MgTiTa (P4/nmm, no. 129) was studied in PBEsol+DMFT, where its γel equals 7.173 mJ/(mol K²). Within PBEsol+DMFT, HfMoWN₃ (Imm2, no. 44) is found to have a γel of 8.382 mJ/(mol K²). Hf₂FeCu (P4/mmm, no. 123) was studied in PBEsol+DMFT, where its γel equals 9.520 mJ/(mol K²). Fe₃InSnPb (Amm2, no. 38) was studied in PBEsol+DMFT, where its γel equals 215.40 mJ/(mol K²). CoNi₂ (I4/mmm, no. 139) (-1% biaxial strain in the (001) plane) was studied in PBEsol+DMFT, where its γel equals 70.20 mJ/(mol K²). Within PBEsol+DMFT, Ir₂PtCo₃ (P4/mmm, no. 123) is found to have a γel of 46.632 mJ/(mol K²). Within PBEsol+DMFT, TiBi (P6₃/mmc, no. 194) (started as NiAs type) is found to have a γel of 8.186 mJ/(mol K²). Within PBEsol+DMFT, a (100)-oriented film of ZrTiAg (about 9 Å thick, with Li for the outermost Ag) is found to have a γel of 12.768 mJ/(mol K²). Within PBEsol+DMFT, Ti₂CoAl₈ (P4/mmm, no. 123) is found to have a γel of 12.06 mJ/(mol K²). Within PBEsol+DMFT, a (100)-oriented film of Sr₂IrO₃ (about 7 Å thick (on the ordered crystal's own axes), with Cu for the outermost Ir) (remark: doubtful: the result may have an error that comes from the set-up or the analysis) is found to have a γel of 4.170 mJ/(mol K²). Within PBEsol+DMFT, trimanganese silicide (Mn3Si) (P6₃/mmc, no. 194) (on the lattice of Mn3Ge) is found to have a γel of 67.00 mJ/(mol K²). In experiments on Mn3Si (Fm-3m), the Sommerfeld coefficient is 68.8 mJ/(mol K²) (roughly, at low temperatures, from the heat capacity, on a polycrystal). TiWN (I4₁md, no. 109) was studied in PBEsol+DMFT, where its γel equals 4.707 mJ/(mol K²). Within PBEsol+DMFT, Ti₂Sn (001) (I4/mmm, no. 139) (4.5 Å film) is found to have a γel of 28.143 mJ/(mol K²). Within PBEsol+DMFT, MoNi₇ (Fm3̄m, no. 225) (-1.5% biaxial strain in the (001) plane) is found to have a γel of 29.280 mJ/(mol K²). The (100) surface of LaScTiIr2 (I-4m2) (4.3 Å film) was studied in PBEsol+DMFT, where its γel equals 8.090 mJ/(mol K²). epsilon-dititanium nitride (Ti2N) (P4₂/mnm, no. 136) (-3% biaxial strain in the (110) plane) was studied in PBEsol+DMFT, where its γel equals 4.059 mJ/(mol K²).